First-principles data

Formula & Symmetry & Case & Functional & Result & lab value \\
\hline
La$_{3}$SbSe$_{6}$ & Pm & - & r²SCAN+D4 & atomic volume 34.4 Å³ per atom & - \\
LaRhGa$_{3}$ & I4mm & - & PET-OMat-S (machine-learned potential) & compression modulus 78 GPa & - \\
B2 ScRu & Pm$\bar{3}$m & - & linear response in PBEsol & EPC constant λ 0.41 & - \\
HfTiO$_{4}$ & P2/c & - & r2SCAN & calculated min. direct gap 3.79 eV & - \\
RbNaSO$_{4}$ & I$\bar{4}$ & - & r²SCAN+rVV10 & calculated bandgap energy 5.64 eV & - \\
AsSCl & Pnma & - & r²SCAN+rVV10 & mass per unit volume 3.55 g/cm³; energy relative to the most stable decomposition products 37 meV atom⁻¹; cohesive energy of the solid 2.94 eV per atom & - \\
BaCrTeSe & P2$_{1}$/m & - & PBE & maximum on-site magnetic moment 3.16 μB; magnetic polarization J 0.00 T; energy of the lowest non-ferromagnetic order relative to the ferromagnetic state -213 meV per magnetic atom & - \\
HfSiC2 & P-4m2 & - & PBE & lowest optical-branch frequency at the BZ center (negative for an imaginary mode) 213.9 cm^-1 & - \\
ScMnCo$_{4}$Al$_{2}$ & I4$_{1}$/amd & - & r2SCAN & atomic volume 12.4 Å³ per atom & - \\
NbI$_{3}$ & Pmmn & spin polarisation off & r²SCAN+D4 & atomic volume 36.3 Å³ per atom & - \\
Sr$_{2}$CoH$_{4}$ & I4/mmm & - & r2SCAN & mass per unit volume 3.92 g/cm³; energy relative to the most stable decomposition products 135 meV atom⁻¹; cohesive energy of the solid 2.95 eV per atom; density of states at the Fermi level 0.15 per eV per atom & - \\
CuAu-ordered InGaSb2 & P-4m2 & - & PBEsol & formation energy -0.08 eV per atom & - \\
SbGaSe$_{2}$S & Pm & - & PBE+D3(BJ) & atomic volume 24.4 Å³ per atom & - \\
Zr$_{2}$Ag & I4/mmm & - & LDA (VWN) & near-Fermi-level density of states (DOS, window half-width ≈ 0.2 eV) 0.638 states/eV per atom; average Fermi velocity 4.146 10⁵ m/s & - \\
KTlO2 & R-3m & - & PBEsol & atomic volume 15.6 Å³ per atom & - \\
Ta3C2N & R3m & - & r2SCAN & atomic volume 10.9 Å³ per atom & - \\
face-centered cubic Pt & - & -3% biaxial strain parallel to (001) & r2SCAN & ab-plane electron-phonon resistivity at 300 K 10.17 uOhm cm; ρ$_{ph}$(300 K) along c 9.806 uOhm cm; EPC constant λ 0.739; electron mean free path (EMFP) at 300 K 5.096 nm & unstrained Pt (Fm-3m): resistivity 10.5 μΩ cm (bulk), electron–phonon coupling constant 0.6 (empirical, from tunnelling, Tc and specific heat); unstrained Pt (face-centered cubic, Fm-3m): resistivity 10.6 μΩ cm \\
RbTlI4 & I4mm & - & r²SCAN, of the electrons alone & refr. index 2.254 & - \\
Rh$_{6}$GeBiAs$_{3}$ & P$\bar{6}$m2 & - & r2SCAN & atomic volume 15.7 Å³ per atom & - \\
body-centered cubic Li & - & +1.6% biaxial strain parallel to (001) & rev-vdW-DF2 & atomic volume 20.3 Å³ per atom & unstrained Li (Im-3m): volume 21.61 Å³/atom (293 K, diffraction) \\
BaCd$_{2}$As$_{2}$ & C2/m & - & PBEsol & compression modulus 52 GPa & - \\
D022 VAl$_{3}$ & - & - & PET-OMAD-S (machine-learned potential) & compression modulus 115 GPa & - \\
MgV$_{2}$O$_{6}$ & C2/m & neutral H interstitial defect ($\mathrm{H_{i}}$), supercell of 27 atoms & PBEsol & net spin magnetisation per cell 1 μB & - \\
Y$_{3}$Ni$_{2}$Rh$_{2}$Pb$_{13}$ & P4$_{2}$32 & - & r2SCAN & net spin moment 0.00 Bohr magnetons per atom & - \\
SrCo$_{4}$O$_{8}$ & C2/m & - & r²SCAN+U & atomic volume 12.3 Å³ per atom & - \\
Th$_{2}$Si(P$_{2}$O$_{7}$)$_{3}$ & P$\bar{1}$ & - & PBEsol & net spin moment 0.00 Bohr magnetons per atom & - \\
LiTaS$_{3}$ & Cmcm & - & HSE06 & calculated bandgap energy 0.60 eV & - \\
A15 V$_{3}$Sn & Pm$\bar{3}$n & - & r2SCAN & near-Fermi-level density of states (DOS, window half-width ≈ 0.2 eV) 1.290 states/eV per atom & - \\
CsKTa$_{2}$O$_{6}$ & C2/m & - & r2SCAN & mass per unit volume 6.26 g/cm³; cohesive energy of the solid 6.31 eV per atom & - \\
TlBa$_{2}$PbO$_{6}$ & R$\bar{3}$ & wavelength: 633, thickness: 200 & PBEsol, for the best-conducting or the mean polarisation & energy of the first plasmon for the polarisation of highest conductivity or averaged over polarisations 21.96 eV & - \\
K$_{2}$SrO$_{4}$ & P$\bar{4}$m2 & - & the learned potential PET-MAD, at its own relaxed structure and not DFT's & V$_{atom}$ (MLIP) 16.00 Å³ per atom; formation energy calculated with a machine-learned force field (MLFF) -1.467 eV per atom; energy above competing phases from a machine-learned potential 187 meV atom⁻¹ & - \\
SrMg$_{2}$Ga$_{2}$N$_{4}$ & Cm & - & r2SCAN & mass per unit volume 4.77 g/cm³; energy relative to the most stable decomposition products -27 meV atom⁻¹; cohesive energy of the solid 4.17 eV per atom & SrMg2Ga2N4 (tetragonal, I4/m): density 4.77 g/cm³ (173 K, calculated from X-ray cell) \\